inverse perovskite Ba₃PbO in Pm3̄m by PBEsol → VRH shear modulus G 26.65 GPa, Young's modulus E in the Hill approximation 65.35 GPa, elastic constant C11 73.13 GPa, elastic constant C12 23.11 GPa, elastic constant C44 27.80 GPa, ν_H 0.226
orthorhombic Li₇BaZn in Pmm2 by r2SCAN → cell volume per atom 24.7 Å³/atom
triclinic MnTcO₃ in P1̄ by r²SCAN+U → max. atomic moment 4.04 μB, net magnetization 0.00 T, magnetic energy difference ΔE = E_other − E_FM (lowest-energy other order) -115.9 meV per magnetic atom
triclinic Li₂RuH₈ in P1 by r²SCAN+rVV10 → calculated density 2.34 g cm⁻³, atomisation energy per atom 2.84 eV/atom
Au2BeZn2 in P-6m2 by PBE → formation energy from the elements -0.12 eV/atom
rhombohedral Na₄BaO₃ in R3̄m by r²SCAN+rVV10 → net magnetic moment μ 0.00 μB/atom
hexagonal Li₃P, +1% biaxial strain in the (11-20) plane by r2SCAN → hole effective mass m_h* harmonically averaged over directions 0.664 m_0
trigonal Ir₃Te₅Se in P31m by r²SCAN+rVV10 → formation energy from the elements -0.30 eV/atom
tetragonal RhAuZn₂ in P4/mmm by r2SCAN → calculated density 12.49 g cm⁻³, energy relative to the most stable decomposition products -21 meV per atom, atomisation energy per atom 3.36 eV/atom, DOS(E_F) 0.17 per eV per atom
orthorhombic Bi₂O₃ in Iba2 by G0W0 with spin-orbit coupling → theoretical E_g 3.14 eV [observed: Bi2O3 (phase not stated): band gap = 2.8 eV (300 K, direct)]
tetragonal SnSi₅ in I4̄m2 by PET-OMAD-S (machine-learned potential) → VRH shear modulus G 37.82 GPa, Young's modulus E in the Hill approximation 97.39 GPa, elastic constant C11 136.4 GPa, elastic constant C12 38.08 GPa, elastic constant C13 57.01 GPa, elastic constant C33 111.2 GPa
cubic SrLaZn₂ in Fm3̄m by r2SCAN → formation energy from the elements -0.24 eV/atom
TiSiC2 in P3m1 by PBEsol → hole effective mass m_h* harmonically averaged over directions 0.335 m_0, VRH shear modulus G 77.90 GPa, Young's modulus E in the Hill approximation 204.2 GPa, elastic constant C11 345.9 GPa, elastic constant C12 131.2 GPa
zinc-blende GaAs in F-43m, +1.5% shear strain between [110] and [001] by PBE+D3(BJ) → average electron effective mass 0.02 m_0 [observed: unstrained GaAs (zincblende, F-43m): electron mass = 0.068 m_e]
trigonal VCl₂ in P3̄1c by r²SCAN+rVV10 → theoretical direct band gap 2.18 eV
Cs2CdPb4 in C2 by r²SCAN+rVV10 → cell volume per atom 47.3 Å³/atom
Ge, doped with 10^20 cm⁻³ Ga, grown at 650 °C by VASP (PBEsol with hybrid band edges) → log10 of the p-type carrier density in 1/cm³ 20.00, log₁₀(compensating charge density/cm⁻³) 12.17
LaRu2Ge2 in I4/mmm by r2SCAN → ρ_ph(300 K) along the best-conducting direction (r2SCAN) 11.22 μΩ cm, resistivity ratio of the least conductive to the most conductive direction at the r2SCAN level 2.73, phonon contribution to the resistivity at 77 K (Ziman formula, r2SCAN meta-GGA) 3.28 μΩ cm, temperature coefficient of resistivity (TCR) due to electron-phonon scattering at room temperature, calculated with r2SCAN 0.36 % per K, Drude scattering time τ at room temperature 15.9 fs, ħω_p (r²SCAN) 3.98 eV
tetragonal Sc₂TcIn in P4/mmm by PBEsol with the coupling to phonons → Sommerfeld coefficient 14.62 mJ/(mol K²)
zinc-blende ZnO, +3% biaxial strain in the (111) plane, other dimensions held by PBEsol → avg. NN distance r_NN 2.002 Å, shortest Zn–neighbor distance in the first coordination shell 2.002 Å, longest center-to-vertex distance in the Zn coordination polyhedron 2.013 Å
orthorhombic SnO in Pmn2₁, two-dimensional (2D) nanosheet, 4 layers by LDA → cleavage energy E_cl 0.30 J m-2
trigonal CaV₂As₂ in P3̄m1 by PBE → lattice constant a 3.948 Å, cell parameter along the c axis 7.310 Å, calculated density 4.911 g cm⁻³, avg. NN distance r_NN 2.588 Å, minimum interatomic distance 2.493 Å
tetragonal TiNbTaAl₅ in P4/mmm by PBEsol → theoretical E_g 0.00 eV
body-centered cubic Au by EAM (force field) → cell volume per atom 17.3 Å³/atom [observed: Au (Fm-3m): volume = 16.96 Å³/atom (diffraction)]